Simulation summary

DFT-r2SCAN gives tetragonal CuFeVS4 [P-42c, No. 112] an E_form of -0.70 eV per atom.
DFT-r2SCAN gives hexagonal InTi4N3 [P-6m2, No. 187] a volumetric mass density of 6.09 g/cm^3, a formation energy with respect to competing phases of 34 meV atom⁻¹, an atomization energy per atom of 5.99 eV per atom and a D(E_F) of 0.18 per eV per atom.
Experiment gives TlCl (Pm-3m) a density of 7 g/cm³ (CsCl type (B2)) and a cohesive energy of 2.6 eV per atom. r²SCAN+rVV10 gives B2 thallium chloride a volumetric mass density of 7.29 g/cm^3, a formation energy with respect to competing phases of -217 meV atom⁻¹ and an atomization energy per atom of 3.05 eV per atom.
r²SCAN+U gives monoclinic cesium chromium tribromide [C2/c, No. 15] a volumetric mass density of 4.24 g/cm^3 and a formation energy with respect to competing phases of -31 meV atom⁻¹.
r²SCAN+U+rVV10 gives VO2(M1) [P21/c] (remark: the magnetic order is undecided) a magnetic moment of 0.33 Bohr magnetons per atom.
In the lab, BAs (F-43m) shows a volume of 13.63 Å³/atom (diffraction). DFT (LDA) gives cubic BAs [F-43m] an average volume per atom of 13.4 Å3/atom.
Experiment gives BP (F-43m) at ambient pressure a thermal conductivity of 490 W/(m K). Experiment gives BP (cubic, F-43m) at ambient pressure a thermal conductivity of 500 W/(m K) (298 K). DFT-PBEsol predicts that wurtzite boron phosphide (at 3 GPa) has a min. optical phonon freq. at Γ (imag. as negative) of 208.4 cm^-1, an average lattice thermal conductivity at room temperature of 487.0 W/mK, a lattice thermal conductivity perpendicular to the c axis at room temperature of 522.6 W/mK, a κ_L along the c axis at room temperature of 415.7 W/mK and an orientation-averaged phonon thermal conductivity at room temperature for isotopically pure material of 536.0 W/mK.
VASP (PBEsol) predicts that Ga-doped GeSi (10% Si, [Ga] = 10^20.25 cm⁻³) grown at 900 °C has a decimal logarithm of the hole number density per cubic centimetre of 20.25.
Experimentally, TiO2 (I41/amd) has a thermal conductivity of 13.9 W/(m K) (film, 345 nm, in the basal plane, 295 K, beam-offset time-domain thermoreflectance) and a thermal conductivity of 4.3 W/(m K) (film, 345 nm, along c, 295 K, time-domain thermoreflectance). Experimentally, TiO2 (anatase, I41/amd) has a thermal conductivity of 5.7 W/(m K) (300 nm polycrystalline sputtered film, through-thickness, electrical conductivity below 3 S/m, pulsed light heating thermoreflectance). DFT-PBEsol gives anatase (titanium dioxide) (+1.5% isotropic strain within the (110) plane) a min. optical phonon freq. at Γ (imag. as negative) of 132.4 cm^-1, an average lattice thermal conductivity at room temperature of 8.479 W/mK, a lattice thermal conductivity perpendicular to the c axis at room temperature of 10.19 W/mK, a κ_L along the c axis at room temperature of 5.056 W/mK and an orientation-averaged phonon thermal conductivity at room temperature for isotopically pure material of 8.501 W/mK.
DFT-HSE06 predicts that tetragonal CsAlTe2 [I-42d, No. 122] has a theoretical E_g^dir of 3.03 eV, a volumetric mass density of 4.27 g/cm^3 and a formation energy with respect to competing phases of 66 meV atom⁻¹.
DD-r²SCANH with spin-orbit coupling gives TlPaF6 [R-3m] a theoretical band gap of 7.09 eV.
HSE (33% exact exchange) defect and phase energies with PBEsol corrections in mass action predicts that InAs–GaAs alloy (47% GaAs) doped with Zn to 10^18.7 cm⁻³, grown at 900 °C, anion share 0.6 and a hydrogen partial pressure of 10^−1 bar, with a post-growth anneal at 400 °C has a log₁₀ of the solubility C_sol in cm⁻³ of 20.14 and a dopant supersaturation of -0.625 eV.
r²SCAN+rVV10 predicts that orthorhombic cesium bromodiiodide [Cmc21, No. 36] has an E_form of -0.99 eV per atom.
r²SCAN+rVV10 predicts that SrSiP2 [I-42d] has a magnetic moment of 0.00 Bohr magnetons per atom.
r²SCAN+U predicts that monoclinic CdFeF4 [P21/c, No. 14] has a largest atom-resolved magnetic moment of 3.47 Bohr magnetons, a spontaneous magnetization of 0.00 T and an energy change from FM to the most stable non-FM ordering of -10.8 meV per magnetic atom.
DFT-r2SCAN gives B2 ruthenium aluminide a DOS near E_F (about ±0.2 eV) of 0.766 states/eV per atom and an average band velocity magnitude at E_F of 5.745 10⁵ m/s.
DFT-r2SCAN predicts that cubic NbNiAl [F-43m, No. 216] has an average volume per atom of 15.8 Å3/atom.
r²SCAN+rVV10 gives orthorhombic HgAlS2 [Pbam, No. 55] an ε(0) of 13.0.
DFT-r2SCAN predicts that tetragonal Fr2PoI4Br2 [I4/mmm, No. 139] has a magnetic moment of 0.00 Bohr magnetons per atom.
rev-vdW-DF2 gives a sheet of Ta2SiS2 a DOS near E_F (about ±0.2 eV) of 0.350 states/eV per atom.
In the lab, ZnO (P63mc) shows an electronic permittivity of 3.72. In the lab, ZnO (zincite, P63mc) shows a refractive index of 2.008 (at 589 nm). DFT-PBEsol predicts that cubic zinc oxide [F-43m, No. 216] (remark: doubtful) has an average high-frequency dielectric constant of 6.200 and a directionally averaged long-wavelength refractive index of 2.490.
DFT-PBEsol gives PdIn [Pm-3m] (wavelength: 800, thickness: 10) a lowest plasma energy ħω_p over all polarisations of 7.79 eV, an optical reflectivity at a wavelength of 800 nm of 85 %, a −ε_1/ε_2 at 800 nm of 2.88, a perceptual lightness L* of 73, a CIELAB red–green component of -2 and a b* color value (+ yellow, − blue) of 2.
r²SCAN, from the optical spectrum gives L21 ScPd2Al a free-carrier plasma frequency ω_p of 5.94 eV.
DFT-r2SCAN predicts that trigonal Sn3STe2 [P-3m1, No. 164] has a theoretical band gap of 0.00 eV.
r²SCAN+U fit to orders, mean field gives MnF [I4/mmm] (transition: Néel) a T_N^MF (total-energy mapping) of 585 K.
DFT-PBEsol gives cubic LuHgSn [F-43m, No. 216] a volumetric mass density of 10.53 g/cm^3, an average nearest-neighbour interatomic distance of 2.936 Å, a lattice parameter a of 6.780 Å and an avg. NN distance at the Hg site (8 neighbors) of 2.936 Å.
r²SCANh predicts that hexagonal Nd2Zn3P4 [P63/mmc, No. 194] (remark: 4f levels left out) has a theoretical E_g^dir of 1.38 eV.
DFT-r2SCAN gives cubic Fe3Sn [Pm-3m, No. 221] an E_form of 0.09 eV per atom.
DFT-r2SCAN gives HfPdAl [P-62c] an E_form of -0.77 eV per atom.
DFT-PBEsol gives rhombohedral ordered NaTa0.5Nb0.5O3 [R3, No. 146] a min. optical phonon freq. at Γ (imag. as negative) of 135.3 cm^-1.
DFT-HSE06 predicts that Cu2MgGeSe4 [Pmn21] has a theoretical E_g^dir of 1.37 eV.
PBEsol+DMFT at 600 K, paramagnetic gives hexagonal cobalt(II) oxide [P63/mmc, No. 194] (double counting: following, kelvin: 600) a paramagnetic bandgap E_g calculated with DMFT of 3.3 eV, a DMFT long-time local moment along one axis in the paramagnetic state, maximum over sites of 2.9 Bohr magnetons and a highest DMFT-calculated instantaneous local moment along the quantization axis of 2.89 Bohr magnetons.